Simulation summary

breyite (CaSiO3) (P-1, no. 2)
functional: r²SCAN
volume: 12.5 Å³ per atom
measured: volume 13.23 Å³/atom (diffraction)

monoclinic As2Te3
functional: r2SCAN+D4
volume: 29.6 Å³ per atom
measured: volume 28.25 Å³/atom (diffraction)

LiCuZnHfS4 (P222)
functional: PET-MAD-S 1.6 (machine-learned potential)
volume: 20.4 Å³ per atom

Mg3CdHfO6 (R3m)
functional: MACE-MPA-0 (machine-learned potential)
volume: 13.4 Å³ per atom

Hf2CN4 (P-3m1), +3% biaxial strain in the (0001) plane
functional: HSE
volume: 12.8 Å³ per atom

Au2InBSe4 (I-4, no. 82)
functional: r²SCAN
volume: 23.1 Å³ per atom

ScIn6GaN8 (scandium indium gallium nitride) (P3m1, no. 156)
functional: r²SCAN
volume: 14.9 Å³ per atom

GdBrCl2 (C2/m, no. 12)
functional: r2SCAN+rVV10
volume: 32.3 Å³ per atom

ZnAl2SiO6 (Imma, no. 74)
functional: r²SCAN
volume: 9.4 Å³ per atom

Cd6Hg2Se5Te3 (P3m1, no. 156)
functional: GAM
volume: 34.4 Å³ per atom

Sr2FeTaO6 (strontium iron tantalum oxide) (P2_1/c, no. 14)
functional: r2SCAN+U
volume: 12.5 Å³ per atom
measured: volume 12.57 Å³/atom (diffraction)

TaNiP (tantalum nickel phosphide) (P-6m2, no. 187)
functional: r²SCAN
volume: 13.2 Å³ per atom

UNi4Zn (F-43m)
functional: r²SCAN
volume: 13.3 Å³ per atom

La6Ni2N (P21/c)
functional: r²SCAN
volume: 27.1 Å³ per atom

Y3Ru2Ga9 (Immm)
functional: r²SCAN
volume: 17.6 Å³ per atom

Lu3Y3NiCuGe4 (P2/c)
functional: r²SCAN
volume: 21.6 Å³ per atom

Hf5Ge4 (hafnium germanide) (P6_3/mcm, no. 193)
functional: r²SCAN
volume: 18.4 Å³ per atom

SrCa2Cu (Cmcm)
functional: r²SCAN
volume: 35.5 Å³ per atom

SrMg3SnN4 (strontium magnesium tin nitride) (I4_1/a, no. 88)
functional: r²SCAN
volume: 14.1 Å³ per atom

Sr2GeAsSb (P-1, no. 2)
functional: r2SCAN+D3(BJ)-ATM
volume: 31.5 Å³ per atom

tetragonal Ruddlesden–Popper La4Ni3O10
functional: r²SCAN
volume: 12.1 Å³ per atom
measured: La4Ni3O10 (Cmce): volume 12.16 Å³/atom (diffraction)

Hf4CuGeC2 (P-6m2, no. 187)
functional: PET-OMAD-S (machine-learned potential)
volume: 15.3 Å³ per atom

defect chalcopyrite HgIn2Se4
functional: revTPSS
volume: 29.2 Å³ per atom
measured: volume 28.00 Å³/atom (diffraction)

CdZn3Se2Te2 (R3m, no. 160), +2.25% [11-20] uniaxial strain
functional: Stillinger-Weber (force field)
volume: 26.9 Å³ per atom